Simulation summary

compound  symmetry  case  expt.  functional  remark  result
C₂₈H₂₈O₂P₂  P-1, No. 2  -  -  r2SCAN+rVV10 shifted to the HSE06 gap  -  n(0) 1.78; high-frequency dielectric constant ε∞ 3.17; RI at 589 nm 1.82; Δn (long-wavelength limit) 0.175; Δn at 589 nm 0.195; Abbe number 26
rutile SnO2  P42/mnm  Ga on Sn's site next to N on O's site  -  hybrid DFT (HSE06)  Ga_Sn–N_O(+4) may not be converged; N_O(+4) may not be converged; the host may rearrange around N_O(+4)  pairing energy for Ga_Sn× + N_O•••• -> (Ga_Sn-N_O)•••• (positive means attraction) 4.48 eV
PtSeS  P3m1, No. 156  temperature: 300 K  -  r2SCAN+rVV10  -  median heat-carrier speed in the most thermally conductive direction 2.4 km/s; median lifetime of heat-carrying phonons along the direction of highest thermal conductivity 34 ps
Sr₂CaMoN₄  Pmn2₁, No. 31  neutral missing Ca atom (v_Ca), 32-atom cell, μi = μi(pure element)  -  r2SCAN+rVV10  doubtful: it includes the strain energy of another functional's geometry  energy of formation 6.18 eV
Au2Sn2Bi  P4/mbm  -  -  DFT (r2SCAN)  -  density of states at the Fermi level 0.43 per eV per atom
chalcopyrite AgGaS₂  I-42d, No. 122  -  -  DFT (r2SCAN)  -  Ag RMS displacement per axis at 298 K 0.167 Å; Ga RMS displacement per axis at 298 K 0.104 Å; S RMS displacement per axis at 298 K 0.113 Å
In₂Ga₃As₃S₃  Pmm2, No. 25  -  -  r2SCAN+rVV10  -  mean atoms-in-molecules (AIM) charge on In 1.21 e; mean atoms-in-molecules (AIM) charge on Ga 0.86 e; mean atoms-in-molecules (AIM) charge on As -0.78 e; mean atoms-in-molecules (AIM) charge on S -0.88 e
CaSiN₂  Pbca, No. 61  -  volume = 12.11 Å³/atom (150 K, diffraction)  DFT (r2SCAN)  -  average volume per atom 12.0 Å³/atom
BaSr₃Zr₄O₁₂  Pm, No. 6  -  -  DFT (r2SCAN)  -  largest electro-optic tensor element rij 1.30 pm/V; (n³r)_max 11.7 pm/V; max. EO figure of merit n³r/εr (εr parallel to the field) 0.34 pm/V
La₉In₃O₂  P-3m1, No. 164  -  -  DFT (r2SCAN)  -  logarithmic derivative of the magnetic moment with respect to volume 3.22; B 50.8 GPa
MgCu₂SnTe₄  I-42m, No. 121  substitutional Hf impurity at the Sn site (Hf_Sn), substitution level 1/4  -  hybrid DFT (HSE06)  -  calculated largest eigenvalue gap in the neighborhood of the Fermi level 1.197 eV; calculated energy gap between occupied and unoccupied states 1.197 eV
Ba₄Pd  Pm-3m, No. 221  -  -  DFT (r2SCAN)  -  average volume per atom 53.4 Å³/atom
Fm-3m CaS(100) on R-3m RbErS2(10-11), fit 2  -  -  -  r2SCAN+rVV10 with HSE06 band edges  4f levels left out  ΔEv (CaS relative to RbErS₂) 0.727 eV; ΔEc (CaS relative to RbErS₂) 0.960 eV
RbLuO₂(0001) [R-3m] with a ZnO(0001)A [P6₃mc] overlayer  -  -  -  r2SCAN+rVV10  -  work of separation per unit area 0.67 J m⁻²; smallest cross-interface atomic separation 2.86 Å
Cd₂Zn₂TeSe₃ (11-1)  C2, No. 5  CdSe termination above ZnSe, from the bulk band edges  -  hybrid DFT (HSE06)  -  surface electron affinity χ 4.23 eV
Y2Ru3Ge  R-3m  -  -  DFT (r2SCAN)  -  EFG Vzz (Y) -1.24 ×10²¹ V/m²; EFG asymmetry parameter η at the Y site 0.00; EFG Vzz (Ru) 6.41 ×10²¹ V/m²; EFG asymmetry parameter η at the Ru site 0.92; unsigned quadrupole coupling constant (QCC) of Ru 71.3 MHz; highest Ru NQR frequency 19.1 MHz
InGaN2  Pmc21  interstitial Ga, in equilibrium with the phases into which the crystal would decompose  -  r2SCAN with HSE06 band edges  further charges may be stable  defect formation energy at mid-gap 3.57 eV
Cr₄(P₄O₁₃)(PO₄)(P₂O₇)  P-1, No. 2  -  -  r2SCAN+U  -  saturation magnetization 0.30 T; Fermi-level spin polarization 100 %
ZrO2  Pca21  -  -  DFT (r2SCAN)  -  mean Bader atomic volume of zirconium 9.9 Å³; mean Bader atomic volume of oxygen 12.1 Å³
Cu6TaVS8  P-4m2  -  -  DFT (r2SCAN)  -  wavenumber of the most intense infrared band 415 cm^-1; absolute infrared intensity of the most intense band 327 km/mol; total infrared absorption intensity 942 km/mol; maximum polar-mode LO frequency ωLO 459 cm^-1
AgInTe₂  Pna2₁, No. 33  hole transport  -  HSE06 + spin-orbit coupling  -  Seebeck coefficient at 600 K and a carrier concentration of 1e+18 cm⁻³ 542 μV/K; Seebeck coefficient at 600 K and a carrier concentration of 1e+19 cm⁻³ 347 μV/K; Seebeck coefficient at 600 K and a carrier concentration of 1e+20 cm⁻³ 171 μV/K; Seebeck coefficient at 600 K and a carrier concentration of 1e+21 cm⁻³ 46 μV/K
D022 NbPd₃  I4/mmm, No. 139  -  -  DFT (r2SCAN)  -  EFG Vzz (Nb) -2.28 ×10²¹ V/m²; EFG asymmetry parameter η at the Nb site 0.00; unsigned quadrupole coupling constant (QCC) of Nb 17.7 MHz; highest Nb NQR frequency 2.95 MHz
Ba2MgAg4Ga3  P-4m2  -  -  DFT (r2SCAN)  -  bare intraband plasma frequency ħω_p 4.01 eV; minimum unscreened plasma energy over polarizations 3.35 eV; ħω of the lowest plasmon 9.46 eV; plasmonic figure of merit −ε′/ε″ at 633 nm 0.78; total solar absorptance of an opaque surface 33 %; luminous transmittance of a 10 nm thick film 34 %
Zn3Al2Te6  R3  -  -  r2SCAN+rVV10  -  Ps 50.4 μC/cm2; upper limit of the energy barrier to polarisation reversal 155 meV/atom; potential-well depth of the polar phase (upper limit) 155 meV/atom; upper limit of the intrinsic coercive field 44.4 MV/cm; total-energy difference E(nonpolar reference) − E(polar) 155 meV/atom